DFT results

- Ce3FeInS7 [P63, hexagonal]: r²SCAN saturation magnetization 0.084 T
- AgAu2In2 [P4/mbm, tetragonal]: r²SCAN EFG V_zz (Ag) 9.35 ×10²¹ V/m², Ag quadrupolar asymmetry parameter η_Q 0.00, EFG V_zz (In) 8.22 ×10²¹ V/m², In quadrupolar asymmetry parameter η_Q 0.38, absolute value of eQV_zz/h at the indium nucleus 153 MHz, highest-frequency In NQR line 25.3 MHz
- Ta2NiAl3 [R-3m, rhombohedral]: r²SCAN color coordinate L* 75, redness (a*) 3, CIELAB yellow-blue coordinate b* -3, metric chroma C*_ab 5
- spinel ZnSc2S4: SCAN calculated smallest valence-to-conduction band separation at the same k-point 0.92 eV [observed: band gap = 2.1 eV (powder, 300 K, optical)]
- Ni3Cd [I4/mmm, tetragonal]: r2SCAN+SOC mean density of states in a window of roughly ±0.2 eV centred on E_F 0.991 states/eV per atom, maximum site-projected spin moment 0.672 μ_B, magnitude of the largest atomic orbital magnetic moment 0.068 μ_B
- Li3Mg2WO6 [C2/m]: r2SCAN+U m*_h,b 7.3 m0, hole effective mass at 14° from the normal to the bc plane 28 m0
- Y2ThSiON4 [I4/mcm], (112) surface: r²SCAN surface energy per unit area 1.68 J m-2
- MnSn2S4 [Imma, orthorhombic]: r²SCAN formation energy -0.56 eV per atom